DFT-r2SCAN gives Ag6Zn12Al (R-3) an energy above hull of 40 meV/atom, a cohesive energy of 2.03 eV/atom, a states at Fermi level of 0.17 per eV per atom, an unenhanced Sommerfeld coefficient of 7.8 mJ/(mol K²) and a density of 8.24 g/cm³.

DFT-r2SCAN predicts that tetragonal Zr₂CoGa₈ (P4/mmm, No. 123) has an energy above hull of 9 meV/atom, a cohesive energy of 3.97 eV/atom, a states at Fermi level of 0.36 per eV per atom, an unenhanced Sommerfeld coefficient of 9.2 mJ/(mol K²) and a density of 7.41 g/cm³.

DFT-r2SCAN predicts that tetragonal Nb₂Pd₉Au (P4/mmm, No. 123) has an energy above hull of 6 meV/atom, a cohesive energy of 4.79 eV/atom, a states at Fermi level of 0.26 per eV per atom, an unenhanced Sommerfeld coefficient of 7.3 mJ/(mol K²), a density of 12.05 g/cm³ and a formation energy with spin-orbit coupling of -0.361 eV/atom.

DFT-r2SCAN predicts that orthorhombic Ti₅Sn (Cmmm, No. 65) has an energy above hull of 19 meV/atom, a cohesive energy of 4.66 eV/atom, a states at Fermi level of 0.60 per eV per atom, an unenhanced Sommerfeld coefficient of 8.46 mJ/(mol K²), a density of 5.52 g/cm³ and a formation energy with spin-orbit coupling of -0.210 eV/atom.

DFT-r2SCAN gives orthorhombic Ca₂Ag₄Ga₅ (Immm, No. 71) an energy above hull of 106 meV/atom, a cohesive energy of 2.96 eV/atom, a states at Fermi level of 0.33 per eV per atom, an unenhanced Sommerfeld coefficient of 8.6 mJ/(mol K²) and a density of 6.48 g/cm³.

DFT-r2SCAN gives rhombohedral Mg₂Au₄AlSn (R3̄m, No. 166) an energy above hull of 75 meV/atom, a cohesive energy of 3.39 eV/atom, a states at Fermi level of 0.27 per eV per atom, an unenhanced Sommerfeld coefficient of 5.12 mJ/(mol K²), a density of 11.25 g/cm³ and a formation energy with spin-orbit coupling of -0.398 eV/atom.

DFT-r2SCAN gives YMg2Rh2 (P4/mbm) an energy above hull of 78 meV/atom, a cohesive energy of 4.22 eV/atom, a states at Fermi level of 0.30 per eV per atom, an unenhanced Sommerfeld coefficient of 3.50 mJ/(mol K²) and a density of 6.35 g/cm³.

DFT-r2SCAN predicts that hexagonal ScTa₂B₆ (P6/mmm, No. 191) has an energy above hull of 15 meV/atom, a cohesive energy of 7.22 eV/atom, a states at Fermi level of 0.20 per eV per atom, an unenhanced Sommerfeld coefficient of 4.14 mJ/(mol K²), a density of 9.41 g/cm³ and a formation energy with spin-orbit coupling of -0.873 eV/atom.

DFT-r2SCAN predicts that tetragonal TaPt₉In₂ (P4/mmm, No. 123) has an energy above hull of 0.0 meV/atom, a cohesive energy of 5.92 eV/atom, a states at Fermi level of 0.38 per eV per atom, an unenhanced Sommerfeld coefficient of 10.8 mJ/(mol K²), a density of 18.74 g/cm³ and a formation energy with spin-orbit coupling of -0.565 eV/atom.

DFT-r2SCAN predicts that hexagonal Ti₅Sn₄ (P6₃/mcm, No. 193) has an energy above hull of 18 meV/atom, a cohesive energy of 4.43 eV/atom, a states at Fermi level of 0.47 per eV per atom, an unenhanced Sommerfeld coefficient of 10.08 mJ/(mol K²), a density of 6.92 g/cm³ and a formation energy with spin-orbit coupling of -0.379 eV/atom.

DFT-r2SCAN predicts that orthorhombic V₄ZnGa₃ (Pmna, No. 53) has an energy above hull of 72 meV/atom, a cohesive energy of 3.78 eV/atom, a states at Fermi level of 0.51 per eV per atom, an unenhanced Sommerfeld coefficient of 9.52 mJ/(mol K²) and a density of 7.13 g/cm³.

DFT-r2SCAN gives tetragonal ScMnFe₂C (P4/mmm, No. 123) an energy above hull of 219 meV/atom, a cohesive energy of 4.88 eV/atom, a states at Fermi level of 0.59 per eV per atom, an unenhanced Sommerfeld coefficient of 6.95 mJ/(mol K²) and a density of 5.83 g/cm³.

DFT-r2SCAN predicts that CaIr2ZnSi (P4/nmm) has an energy above hull of 0.0 meV/atom, a cohesive energy of 5.28 eV/atom, a states at Fermi level of 0.23 per eV per atom, an unenhanced Sommerfeld coefficient of 2.70 mJ/(mol K²), a density of 10.08 g/cm³ and a formation energy with spin-orbit coupling of -0.762 eV/atom.

DFT-r2SCAN gives tetragonal MoPd₃ (I4/mmm, No. 139) an energy above hull of 55 meV/atom, a cohesive energy of 4.51 eV/atom, a states at Fermi level of 0.67 per eV per atom, an unenhanced Sommerfeld coefficient of 6.28 mJ/(mol K²) and a density of 11.64 g/cm³.

DFT-r2SCAN predicts that NbMo6 (R-3m) has an energy above hull of 1 meV/atom, a cohesive energy of 5.80 eV/atom, a states at Fermi level of 0.51 per eV per atom, an unenhanced Sommerfeld coefficient of 8.33 mJ/(mol K²) and a density of 9.96 g/cm³.

DFT-r2SCAN gives Mo5SiB2 (I4/mcm) an energy above hull of 3 meV/atom, a cohesive energy of 6.07 eV/atom, a states at Fermi level of 0.57 per eV per atom, an unenhanced Sommerfeld coefficient of 10.72 mJ/(mol K²) and a density of 8.74 g/cm³. Experimentally, it has a Sommerfeld coefficient of 16.96 mJ/(mol K²) (from the heat capacity) and a density of 8.81 g/cm³ (T2).

DFT-r2SCAN gives HfRh2IrB (P4/mmm) an energy above hull of 84 meV/atom, a cohesive energy of 6.89 eV/atom, a states at Fermi level of 0.04 per eV per atom, an unenhanced Sommerfeld coefficient of 0.45 mJ/(mol K²), a density of 14.05 g/cm³ and a formation energy with spin-orbit coupling of -0.768 eV/atom.

DFT-r2SCAN predicts that orthorhombic Sc₂NiPdGa₄ (Amm2, No. 38) has an energy above hull of 11 meV/atom, a cohesive energy of 4.25 eV/atom, a states at Fermi level of 0.39 per eV per atom, an unenhanced Sommerfeld coefficient of 7.28 mJ/(mol K²) and a density of 6.89 g/cm³.

DFT-r2SCAN predicts that orthorhombic Sr₄Ca₃ (Immm, No. 71) has an energy above hull of 10 meV/atom, a cohesive energy of 1.92 eV/atom, a states at Fermi level of 0.44 per eV per atom, an unenhanced Sommerfeld coefficient of 7.28 mJ/(mol K²) and a density of 2.23 g/cm³.

DFT-r2SCAN gives Mg2Rh3Sn2 (R3m) an energy above hull of 0.0 meV/atom, a cohesive energy of 4.36 eV/atom, a states at Fermi level of 0.54 per eV per atom, an unenhanced Sommerfeld coefficient of 8.82 mJ/(mol K²), a density of 8.12 g/cm³ and a formation energy with spin-orbit coupling of -0.600 eV/atom.

r²SCAN+rVV10 gives monoclinic USnSe₄ (C2/m, No. 12) an energy above hull of 90 meV/atom, a cohesive energy of 4.27 eV/atom, a states at Fermi level of 0.28 per eV per atom, an unenhanced Sommerfeld coefficient of 3.90 mJ/(mol K²), a density of 6.52 g/cm³ and a formation energy with spin-orbit coupling of -0.900 eV/atom.

DFT-r2SCAN gives orthorhombic V₁₂ZnGe₃ (Pmmm, No. 47) an energy above hull of 19 meV/atom, a cohesive energy of 4.61 eV/atom, a states at Fermi level of 1.01 per eV per atom, an unenhanced Sommerfeld coefficient of 37.9 mJ/(mol K²) and a density of 6.89 g/cm³.

DFT-r2SCAN gives tetragonal SrNiPdP₂ (I4̄m2, No. 119) an energy above hull of 81 meV/atom, a cohesive energy of 4.29 eV/atom, a states at Fermi level of 0.42 per eV per atom, an unenhanced Sommerfeld coefficient of 5.00 mJ/(mol K²) and a density of 6.33 g/cm³.

DFT-r2SCAN predicts that hexagonal SrPt₄B (P6/mmm, No. 191) has an energy above hull of 0.0 meV/atom, a cohesive energy of 5.82 eV/atom, a states at Fermi level of 0.44 per eV per atom, an unenhanced Sommerfeld coefficient of 6.30 mJ/(mol K²), a density of 14.55 g/cm³ and a formation energy with spin-orbit coupling of -0.674 eV/atom.